Simulation summary

[r²SCAN] ScRu₂RhC (#123): calculated bandgap energy = 0.00 eV
[HSE06] Hf2TiPd4P4 (Pm): calculated bandgap energy = 0.00 eV
[HSE06] Na2LiTlCl4 (Cmcm): calculated bandgap energy = 5.25 eV
[HSE06] In₂BP₃ (#119), -1.5% equibiaxial strain in (001): calculated bandgap energy = 1.07 eV
[r²SCAN] LiPr(SO₄)₂ (#14) (remark: 4f levels left out): calculated bandgap energy = 5.99 eV
[GW (G₀W₀@r2SCAN)] Y3AlO6 (Cmc21): calculated bandgap energy = 6.74 eV
[HSE06] BaBiO2F (P21/m): calculated bandgap energy = 3.94 eV
[HSE06] ferroelectric lithium niobate, sheared by +1.2% between the [0001] and [11̄00] axes: calculated bandgap energy = 5.03 eV; vs experiment: unstrained LiNbO3 (R3c): optical gap = 3.78 eV
[mBJ] ordered Sc₀.₇₅Ga₀.₂₅N (#65), -0.5% equibiaxial strain in (010): calculated bandgap energy = 1.51 eV
[HSE06] PdPu₂N₂ (#139): calculated bandgap energy = 0.00 eV
[HSE06] C₁₅H₁₀BrFO₃S (#2): calculated bandgap energy = 4.14 eV
[PBEsol] Sc₆O (#162), -1.5% [0001] uniaxial strain: calculated bandgap energy = 0.00 eV
[HSE06] PdPt2Se4 (Fd-3m): calculated bandgap energy = 0.00 eV
[HSE06] RbCu₃Se₂ (#5): calculated bandgap energy = 1.14 eV
[r²SCAN] KCu₄F₈ (#12): calculated bandgap energy = 0.00 eV
[LDA] 2H-niobium diselenide, +3% equibiaxial strain in (0001): calculated bandgap energy = 0.00 eV; vs experiment: unstrained NbSe2 (P63/mmc): band gap = 0 eV (a metal, no gap)
[HSE06] BaY₂S₃ (#164): calculated bandgap energy = 0.00 eV
[r2SCAN+rVV10] Ba₅AuAs (#11): calculated bandgap energy = 0.00 eV
[r²SCAN] MnFeGe (#194), under 3 GPa: calculated bandgap energy = 0.00 eV
[optB86b-vdW] cotunnite-type barium iodide: calculated bandgap energy = 3.22 eV
[HSE06] SrCdHf2O6 (R-3): calculated bandgap energy = 5.07 eV
[HSE03] ordered Zr₀.₇₅Ti₀.₂₅Pd₃ (#164): calculated bandgap energy = 0.00 eV
[r2SCAN+rVV10] C₂H₄B₇N₇ (#6): calculated bandgap energy = 4.86 eV
[HSE06] (001) Nb₅Se₄ surface (#87), 5.1 Å thin film: calculated bandgap energy = 0.00 eV; vs experiment: bulk Nb5Se4 (I4/m): band gap = 0 eV (a metal, no gap)